Computed values

| Crystal | Symmetry | Theory | Energy of Mn²⁺'s emission [eV] |
|---|---|---|---|
| thallium magnesium chloride | P6₃/mmc | a hybrid's calculation of manganese's light (HSE06 ΔSCF on r²SCAN+U's structure, scaled to measurement) | 1.73 |
| cadmium chloride | I4̄2d | a hybrid's calculation of manganese's light (HSE06 ΔSCF on r²SCAN+U's structure, scaled to measurement) | 2.27 |